{"compound": "anti-Th3P4-type Pr4As3", "method": "r2SCAN+rVV10", "interband ε2 (3 eV)": 9.8, "interband ε2 (5 eV)": 9.8}
{"compound": "BN", "space_group": "#216", "expt.": "C44 = 480 GPa (cubic)", "method": "DFT-HSE06", "elastic constant C33 [GPa]": 841, "elastic constant C44 [GPa]": 482, "elastic constant C66 [GPa]": 482}
{"compound": "Ti6C", "space_group": "P-31m", "method": "DFT (LDA)", "density of states within about 0.2 eV of the Fermi level [states/eV per atom]": 0.992}
{"compound": "SrCa2Cu2Ge2", "space_group": "#166", "method": "DFT-r2SCAN", "permittivity at 633 nm (ε1)": 24, "permittivity at 633 nm (ε2)": 12}
{"compound": "Sc3ZrC2Sb2", "space_group": "#156", "method": "DFT-r2SCAN", "volume [Å³ per atom]": 18.0}
{"compound": "KBr2F", "space_group": "#123", "method": "r2SCAN+rVV10", "quadrupole coupling size (Br) [MHz]": 749, "highest NQR line (Br) [MHz]": 374, "field gradient Vzz (F) [×10²¹ V/m²]": 7.13, "field gradient's asymmetry (F)": 0.00}
{"compound": "BaMg3GeN4", "space_group": "#8", "method": "DFT-r2SCAN", "largest shear thickness coupling k2 [%]": 1.2, "largest clamped film e31f [C/m²]": 0.49, "largest harvesting figure [GPa]": 1.8}
{"compound": "RhPtCuGa", "space_group": "#216", "method": "DFT-r2SCAN", "bulk modulus [GPa]": 217}
{"compound": "TlVO2(SO4)·3H2O", "space_group": "#4", "method": "DFT-r2SCAN", "electronic permittivity": 3.00, "ionic permittivity": 5.64, "refractive index": 1.73, "birefringence": 0.063, "reflectance below the gap": 0.072, "electronic polarisability [Å³ per formula unit]": 18.5}
{"compound": "amorphous In70Ge24Zr6 oxide", "method": "r2SCAN+rVV10", "remark": "a learned potential made the glass", "harmonic heat capacity (100 K) [J/(g K)]": 0.175, "harmonic heat capacity (150 K) [J/(g K)]": 0.254, "harmonic heat capacity (200 K) [J/(g K)]": 0.314, "harmonic heat capacity (250 K) [J/(g K)]": 0.358, "harmonic heat capacity (300 K) [J/(g K)]": 0.391, "harmonic heat capacity (400 K) [J/(g K)]": 0.433}
{"compound": "BeZnGe2As4", "space_group": "#82", "system": "Zn antisite on the Be site (ZnBe), at the allowed chemical potentials that minimize its formation energy", "method": "r2SCAN with HSE06 band edges", "formation energy with Fermi level in mid gap [eV]": 0.04}
{"compound": "CsSbSe2", "space_group": "#14", "system": "lattice parameters and atomic positions from r2SCAN+rVV10", "method": "PBE0", "calculated band gap [eV]": 2.55}
{"compound": "LaThNi2", "space_group": "P21/m", "method": "DFT-r2SCAN", "states at the Fermi level [per eV per atom]": 0.75}
{"compound": "β-BaZr(PO4)2", "method": "DFT-HSE06", "calculated least direct gap [eV]": 5.76, "calculated band gap with spin-orbit coupling [eV]": 5.66}
{"compound": "non-crystalline NbO (atomic ratio Nb:O = 28.6:71.4)", "system": "Cu at an interstitial site (Cu(i)), site-averaged", "method": "DFT-HSE06", "remark": "this method missed its lab check; a learned potential made the glass", "vertical level above valence band (charge +3 to +2) [eV]": 2.25, "vertical level below conduction band (charge +3 to +2) [eV]": 2.07, "vertical level above valence band (charge +2 to +1) [eV]": 4.01, "vertical level below conduction band (charge +2 to +1) [eV]": 0.31, "vertical level above valence band (charge +1 to +2) [eV]": 1.10, "vertical level below conduction band (charge +1 to +2) [eV]": 3.22}
{"compound": "In5AlN6", "space_group": "#146", "method": "SevenNet-0 (machine-learned potential)", "formation energy [eV per atom]": -0.17}
{"compound": "InGa3N4", "space_group": "P-43m", "system": "+1% uniaxial strain along [110]", "method": "PBEsol on HSE06 bands + SOC", "electron mobility at 300 K (mean over directions) [cm²/(V s)]": 2294, "electron mobility at 300 K (along the stress) [cm²/(V s)]": 2336, "electron mobility at 300 K (across the stress, on average) [cm²/(V s)]": 2274, "hole mobility at 300 K (mean over directions) [cm²/(V s)]": 63.84, "hole mobility at 300 K (along the stress) [cm²/(V s)]": 44.62, "hole mobility at 300 K (across the stress, on average) [cm²/(V s)]": 73.44}
{"compound": "MoF5", "space_group": "#12", "expt.": "volume = 14.65 Å³/atom (diffraction)", "method": "DFT-r2SCAN", "volume [Å³ per atom]": 14.6}
{"compound": "Mg2PdZn2", "space_group": "#15", "method": "DFT-r2SCAN", "unscreened plasma energy of free electrons [eV]": 6.44, "least unscreened plasma energy over polarisations [eV]": 5.78, "lowest plasmon [eV]": 11.77, "plasmonic quality −ε1/ε2 at 633 nm": 1.2, "sunlight absorbed by an opaque piece [%]": 23, "daylight through a 10 nm film [%]": 29}
{"compound": "AgInW2O8", "space_group": "#15", "method": "DFT-r2SCAN", "bulk over shear modulus": 3.07, "longitudinal sound speed [km/s]": 4.84, "transverse sound speed [km/s]": 2.31, "mean sound speed [km/s]": 2.59, "Debye temperature [K]": 333, "minimum lattice thermal conductivity [W/(m K)]": 0.98}
{"compound": "YAu4Zn", "space_group": "#12", "method": "DFT-r2SCAN", "plasma frequency [eV]": 4.58, "rms Fermi velocity [×10⁵ m/s]": 6.69, "resistivity times mean free path [×10⁻¹⁶ Ω m²]": 16.9, "lowest plasma frequency [eV]": 3.97, "highest plasma frequency [eV]": 5.26, "resistivity times mean free path along best axis [×10⁻¹⁶ Ω m²]": 13.5}
{"compound": "NbMoRu", "space_group": "#129", "method": "DFT-r2SCAN", "mean Bader charge (Nb) [e]": 1.01, "mean Bader charge (Mo) [e]": -0.21, "mean Bader charge (Ru) [e]": -0.80}
{"compound": "ordered Hf0.75Zr0.25", "space_group": "#187", "method": "DFT-PBEsol", "elastic Debye temperature [K]": 245.1}
{"compound": "MgCd2Te3", "space_group": "#9", "system": "temp. 300 K", "method": "r2SCAN+rVV10", "frequency below which heat is carried in 100 nm grains (50%) [cm-1]": 28, "frequency below which heat is carried in 100 nm grains (90%) [cm-1]": 78}
{"compound": "MgHg2S3", "space_group": "#44", "system": "Cr incorporated on the Mg sublattice (CrMg), at the allowed chemical potentials that minimize its formation energy", "method": "r2SCAN+rVV10 with HSE06 band edges", "formation energy with Fermi level in mid gap [eV]": 0.91}
{"compound": "(010)-oriented La4CuO7 surface", "space_group": "#12", "system": "outermost layer La4CuO7, subsurface La4CuO7", "method": "DFT-r2SCAN", "outer atoms move out from slab middle (La) [Å]": -0.09, "outer atoms move out from slab middle (Cu) [Å]": -0.24}
{"compound": "Ca3Al2Ge2", "space_group": "#71", "method": "HSE06 + SOC", "undoped Seebeck coefficient with scattering by density of states (300 K) [μV/K]": -10, "undoped Seebeck coefficient with scattering by density of states (600 K) [μV/K]": -11}
{"compound": "Pb4CdSTe4", "space_group": "#160", "method": "DFT-r2SCAN", "formation energy [eV per atom]": -0.51}
{"compound": "MgFe2O2(BO3)", "space_group": "#55", "method": "r2SCAN+U", "elastic constant (C44) [GPa]": 42.5, "elastic constant (C55) [GPa]": 60.2, "elastic constant (C66) [GPa]": 105}
{"compound": "BaAgCrSe3", "space_group": "#11", "system": "temp. 300 K", "method": "DFT-r2SCAN", "lattice thermal conductivity within one 100 nm grain (a) [W/(m K)]": 0.59, "lattice thermal conductivity within one 100 nm grain (b) [W/(m K)]": 1.2, "lattice thermal conductivity within one 100 nm grain (c) [W/(m K)]": 0.56}
{"compound": "CoPtBe2", "space_group": "#225", "method": "DFT-r2SCAN", "unscreened plasma energy of free electrons [eV]": 5.80, "lowest plasmon [eV]": 22.93, "plasmonic quality −ε1/ε2 at 633 nm": 0.02, "sunlight absorbed by an opaque piece [%]": 38, "daylight through a 10 nm film [%]": 17, "mean interband ε2 from 800 to 2500 nm": 25}
{"compound": "TbMgSn", "space_group": "#139", "system": "119Sn Mössbauer parameters", "method": "DFT-r2SCAN", "isomer shift against CaSnO3 or SnO2 (Sn) [mm/s]": 1.84, "quadrupole splitting (Sn) [mm/s]": -0.55, "field gradient Vzz (Sn) [×10²¹ V/m²]": 6.62, "field gradient's asymmetry (Sn)": 0.00}